- Ta2W2S7Te (P3m1): HSE06+D3(BJ) theoretical energy band gap 0.00 eV
- LuScS₂Br₂ (Pmm2, No. 25): hybrid DFT (HSE06) theoretical energy band gap 3.21 eV
- EuPS3 (P21/c): hybrid DFT (HSE06) theoretical energy band gap 2.75 eV
- CdHgS₂ (P3m1, No. 156), (1,1) superlattice: hybrid DFT (HSE06) theoretical energy band gap 0.99 eV
- Cs₃PuNb₂O₈ (P3̄m1, No. 164): r2SCAN+U theoretical energy band gap 2.05 eV
- TmCuIn (P6̄2m, No. 189): DFT (r2SCAN) (remark: 4f levels left out) theoretical energy band gap 0.00 eV
- CaAl₂Ga₂O₇ (P1̄, No. 2): DFT (LDA) theoretical energy band gap 3.20 eV
- Na₂MgSnS₄ (I4̄, No. 82): hybrid DFT (HSE06) theoretical energy band gap 3.49 eV
- N (nitrogen) (C2/c, No. 15), at 2 gigapascals: DD-r2SCANH theoretical energy band gap 13.50 eV [measured: N2 (Pa-3): optical gap 8.5 eV (film, 6 K, VUV absorption)]
- C20H17N3O3 (P1): HSE06+D3 theoretical energy band gap 4.26 eV
- MgBePb4S6 (Cm): DFT (PBEsol) theoretical energy band gap 1.24 eV
- TiFe₄Si₃ (P4/mmm, No. 123): hybrid DFT (HSE06) theoretical energy band gap 1.12 eV
- NaSr₄Sb₃O₁₂ (P2₁/c, No. 14): DFT (r2SCAN) theoretical energy band gap 3.06 eV
- BaBiSb (P3m1, No. 156): hybrid DFT (HSE06) theoretical energy band gap 0.00 eV
- monoclinic barium carbonate: hybrid DFT (HSE06) theoretical energy band gap 6.29 eV
- Na₂SnBr₆ (P3̄1m, No. 162): hybrid DFT (HSE06) theoretical energy band gap 2.95 eV
- MgCuGa (I4mm, No. 107), at the lattice parameters of MgPdGa: SCAN theoretical energy band gap 0.00 eV
- scheelite-type barium tungstate (I4₁/a, No. 88): DFT (r2SCAN) theoretical energy band gap 5.25 eV
- WCr3 (Fm-3m): DFT (r2SCAN) theoretical energy band gap 0.00 eV
- K₃GdSi₂O₇ (P6₃/mcm, No. 193): hybrid DFT (HSE06) theoretical energy band gap 5.23 eV
- AsSeI (P21/c), on the r2SCAN+rVV10 structure: CAM-B3LYP theoretical energy band gap 4.68 eV
- La₂Sc₂CBi₂ (I4/mmm, No. 139): r2SCAN+rVV10 theoretical energy band gap 0.00 eV
- YbPtCu4 (F-43m): DFT (r2SCAN) theoretical energy band gap 0.00 eV
- SnPb₂SSeTe (Amm2, No. 38): DFT (r2SCAN) theoretical energy band gap 0.34 eV
- RbTiSnCl₆ (C2, No. 5): hybrid DFT (HSE06) theoretical energy band gap 2.72 eV
- Zn2InAsSe2 (P3m1): DD-r2SCANH with spin-orbit coupling theoretical energy band gap 1.21 eV
- Na₂UGeSe₄ (P2/m, No. 10): hybrid DFT (HSE06) theoretical energy band gap 1.81 eV
- Ca₃Mg₂Li₂P₄ (P3̄m1, No. 164): GW (G0W0@HSE06) theoretical energy band gap 2.51 eV
- LaMnOTe2 (C2/m): hybrid DFT (HSE06) theoretical energy band gap 0.00 eV
- TlAg₂CoF₈ (P2/m, No. 10): hybrid DFT (HSE06) theoretical energy band gap 2.27 eV
- HgZnSn₂As₄ (I4̄, No. 82), at the lattice parameters of HgZnSn₂Sb₄: hybrid DFT (HSE06) theoretical energy band gap 0.00 eV
- K₂CaMgBr₆ (P2₁/c, No. 14): hybrid DFT (HSE06) theoretical energy band gap 5.68 eV